## AlAsTe3 (P21/m)
vdW-DF3-opt2 results
average volume per atom: 31.5 Å^3/atom

## Cl2 Cu1 (#15)
r2SCAN+rVV10 results
average volume per atom: 20.3 Å^3/atom
experiment: Cl2 Cu1 (C2/m): volume = 21.92 Å³/atom (diffraction)

## rock salt LaTe (#225)
DFT-PBEsol results
average volume per atom: 32.6 Å^3/atom
experiment: volume = 33.22 Å³/atom (diffraction)

## Al3 Cu1 Pt1 Rh1 (#99)
DFT (r2SCAN) results
average volume per atom: 13.5 Å^3/atom

## breithauptite (NiSb)
PET-OMAD-S (machine-learned potential) results
average volume per atom: 16.9 Å^3/atom
experiment: volume = 17.28 Å³/atom (diffraction)

## As8 Bi3 Ni9 (#166)
DFT (r2SCAN) results
average volume per atom: 16.5 Å^3/atom

## Ba2 H2 K1 N1 (#166)
r2SCAN+rVV10 results
average volume per atom: 22.3 Å^3/atom

## Bi9 In14 K4 (#160)
r2SCAN+rVV10 results
average volume per atom: 35.7 Å^3/atom

## F5 Li2 O1 V1 (#44)
r2SCAN+rVV10 results
average volume per atom: 12.8 Å^3/atom

## Co2Ni2Be3Si3 (P-3m1)
DFT (r2SCAN) results
average volume per atom: 10.8 Å^3/atom

## B2 O3 (#43)
DFT (r2SCAN) results
average volume per atom: 10.7 Å^3/atom
experiment: B2 O3 (P3121): volume = 9.05 Å³/atom (diffraction)

## Cs2 Mg1 O4 Sn1 (#82)
DFT (r2SCAN) results
average volume per atom: 20.0 Å^3/atom

## Cs2GeI4 (Fmm2)
r2SCAN+rVV10 results
average volume per atom: 46.3 Å^3/atom

## PuAsTe (P4/nmm)
r2SCAN+rVV10 results
average volume per atom: 25.6 Å^3/atom

## S3 Sn1 Sr1 (#62)
DFT (r2SCAN) results
average volume per atom: 23.0 Å^3/atom

## rock salt LaS
PET-MAD-S 1.6 (machine-learned potential) results
average volume per atom: 25.6 Å^3/atom
experiment: volume = 24.24 Å³/atom (diffraction)

## Nb
DFT-PBE results
average volume per atom: 18.0 Å^3/atom
experiment: volume = 18.07 Å³/atom (diffraction)

## O8 Pb1 Th1 V2 (#82)
DFT (r2SCAN) results
average volume per atom: 13.3 Å^3/atom

## defect chalcopyrite HgAl2Se4 (I-4)
DFT-PBEsol results
average volume per atom: 25.3 Å^3/atom
experiment: volume = 24.99 Å³/atom (diffraction)

## Lu12 Ni5 Zn2 (#44)
DFT (r2SCAN) results
average volume per atom: 21.9 Å^3/atom

## Ge3 Sn1 (#115)
PET-OMAD-S (machine-learned potential) results
average volume per atom: 25.6 Å^3/atom

## Li (#229), -1.5% (111) biaxial strain
DFT (LDA) results
average volume per atom: 18.1 Å^3/atom
experiment: unstrained Li (Im-3m): volume = 21.61 Å³/atom (293 K, diffraction)

## C1 Hf1 N1 Ta1 (#156)
DFT (r2SCAN) results
average volume per atom: 11.4 Å^3/atom

## Co1 Mn1 (#221), +1.5% (111) biaxial strain
DFT (LDA) results
average volume per atom: 11.0 Å^3/atom

## chalcopyrite CdGeP2
DFT (r2SCAN) results
average volume per atom: 22.4 Å^3/atom
experiment: volume = 22.15 Å³/atom (diffraction)

## Al4PSb3 (R3m)
DFT (r2SCAN) results
average volume per atom: 27.1 Å^3/atom

## TiAgIr2 (P4/mmm)
PET-OMAD-S (machine-learned potential) results
average volume per atom: 14.6 Å^3/atom

## K1 O1 Rb1 (#166)
vdW-DF3-opt2 results
average volume per atom: 25.6 Å^3/atom

## Cs1 Fe3 Sb5 (#191)
DFT (r2SCAN) results
average volume per atom: 27.5 Å^3/atom

## YCuPb (P63mc)
DFT-PBE results
average volume per atom: 22.9 Å^3/atom

## Cs1 F6 Y1 Zn1 (#74)
DFT-PBE results
average volume per atom: 19.5 Å^3/atom

## LuYO2Te (P4/nmm)
DFT (r2SCAN) results
average volume per atom: 18.6 Å^3/atom